DFT results

| Crystal | Symmetry | System | experiment | Functional | Remark | Result |
|---|---|---|---|---|---|---|
| Cs4HgSb2 | #166 | - | - | DFT-HSE06 | - | calculated energy gap 1.43 eV |
| BeCu2SiS4 | #121 | (100) biaxial strain, ε = +3% | - | DFT-PBEsol | - | calculated smallest direct gap 1.430 eV |
| alpha-aluminum oxide | - | Si–Ga defect pair (Si_Al–Ga_Al) | - | DFT-HSE06 | - | transition level ε(+/-) measured from the VBM 6.97 eV; transition level ε(+/-) measured down from the CBM 1.14 eV |
| MgV3O4F4 | Pm | - | - | DFT-HSE06 | - | magnitude of the largest V magnetic moment within atomic spheres 1.46 μB |
| ScRh4Ga3 | R-3m | - | - | DFT-r2SCAN | - | E_form -0.90 eV/atom |
| Pt5Zn3 | Cmmm | - | - | DFT-PBEsol | - | average volume per atom 14.3 A^3/atom |
| Y2IrAgAl4 | #38 | - | - | DFT-r2SCAN | - | E_form -0.68 eV/atom |
| indium(III) oxide | #60 | - | In2O3 (cubic bixbyite, Ia-3): band gap 2.9 eV | DFT-HSE06 | - | calculated minimum direct band gap 2.48 eV |
| Ba2SrRuO6 | #87 | O-site P (P_O) (6-fold site), sublattice concentration 1/24 | - | PBEsol+DMFT | not the ground state | largest long-lived d-shell local moment in the paramagnetic state 1.872 μB; maximum instantaneous local moment of a d shell 2.339 μB |
| Mn2Zn5Ga | #55 | - | - | DFT-r2SCAN | metallic, and in good metals electrons carry most of the heat | ratio of bulk modulus to shear modulus 1.58; compressional wave velocity 4.77 km/s; transverse acoustic velocity 2.79 km/s; mean sound speed 3.09 km/s; Debye temperature 382 K; κ_min 0.99 W/(m·K) |
| C28H22Cl2N4O8Re2 | #2 | - | - | r²SCAN+rVV10 | - | electron DOS effective mass 11 mₑ; 300 K effective density of conduction-band states NC 9.8e+20 per cm³; energy separation between the two lowest conduction bands 0.03 eV; valence band DOS mass 16 mₑ; effective density of states at the valence band edge at 300 K 1.6e+21 per cm³; VB1–VB2 splitting 0.03 eV |
| CoNi3Ir2 | Fddd | - | - | DFT-r2SCAN | - | magnetization 0.86 T; spin polarization at EF -27 % |
| LaBiCu2O2Se2 | #99 | vacant Se site (Va_Se), Wyckoff site 1a, x = 0, y = 0, z = 0.48 | - | DFT-HSE06 | further charges may be stable | transition level ε(2+/0) measured from the VBM 0.70 eV; transition level ε(2+/0) measured down from the CBM 0.31 eV |
| LaMn3Ga4O12 | #204 | - | - | r²SCAN+U | - | modulus of rigidity (G) 109 GPa; Young's modulus of elasticity 280 GPa; Poisson's coefficient ν 0.28; density 6.31 g/cm^3; bulk modulus (K) 212 GPa; elastic anisotropy index Aᵁ 0.01 |
| ordered BiTe0.5S2.5 | #63 | - | - | r²SCAN+SOC | The undoped crystal's own electrons and holes change the coefficient by 10 μV/K or more up to 10¹⁹ per cm³ at 600 K and up to 10²⁰ at 900 K, and the second set's often at heavier doping and lower temperature too. Those values, of which some even have their sign reversed, hang on the gap, and on giving electrons and holes the same relaxation time. r2SCAN usually makes a gap too narrow. HSE06 gives these bands a gap of 0.59 eV | thermopower S (undoped, c direction, 300 K) -372 μV K⁻¹; thermopower S (undoped, c direction, 600 K) -211 μV K⁻¹; thermopower S (undoped, c direction, 900 K) -124 μV K⁻¹ |
| ScZn2 | #189 | - | - | DFT-r2SCAN | - | ε2 at 0.5 eV excluding the intraband (Drude) term 76; ε2 at 0.75 eV excluding the intraband (Drude) term 29; ε2 at 1 eV excluding the intraband (Drude) term 30; ε2 at 1.25 eV excluding the intraband (Drude) term 30; ε2 at 1.5 eV excluding the intraband (Drude) term 26; ε2 at 2 eV excluding the intraband (Drude) term 23 |
| Sc2Ru | I4/mmm | - | - | DFT-r2SCAN | - | solar-weighted absorptance of an optically thick sample 45 %; visible light transmittance of a 10 nm film 32 %; spectral width of the indefinite-permittivity range 0.06 eV; mean ε2 over 800–2500 nm (interband only, no Drude term) 41 |
| Y4PdS3 | #65 | - | - | DFT-r2SCAN | - | ε2 at 0.5 eV excluding the intraband (Drude) term 41; ε2 at 0.75 eV excluding the intraband (Drude) term 33; ε2 at 1 eV excluding the intraband (Drude) term 25; ε2 at 1.25 eV excluding the intraband (Drude) term 17; ε2 at 1.5 eV excluding the intraband (Drude) term 11; ε2 at 2 eV excluding the intraband (Drude) term 9.1 |
| TaBr2F2 | #71 | - | - | r²SCAN+rVV10 shifted to the HSE06 gap | - | index of refraction for a-polarized light (589 nm) 2.47; n (E ∥ b, λ = 589 nm) 1.83; c-axis refractive index at 589 nm 2.06 |
| Hf3Ni4Sb4(100) surface | #121 | 2 Ni termination above Hf3Sb4 | - | DFT-r2SCAN | - | outward displacement of the outermost Ni atoms relative to the slab centre -0.22 Å |
| C6H2Cl2INO2 | Pnma | - | - | r²SCAN+rVV10 | - | average QTAIM atomic volume of C 9.7 Å3; average QTAIM atomic volume of H 5.9 Å3; average QTAIM atomic volume of O 16.4 Å3; average QTAIM atomic volume of N 6.6 Å3; average QTAIM atomic volume of I 42.6 Å3; average QTAIM atomic volume of Cl 29.3 Å3 |
| TbNiAl2(001) surface | #63 | Al termination above TbNi | - | DFT-r2SCAN | - | γ_surf 1.84 J/m² |
| In2Al4N3As3 | #156 | under +1.5% shear between [0001] and [1-100] | - | rSCAN | - | density of states N(E) averaged over approximately EF ± 0.4 eV 0.070 states/eV per atom |
| TlPbTeBr | #160 | - | - | DFT-r2SCAN | - | average volume per atom 36.5 A^3/atom |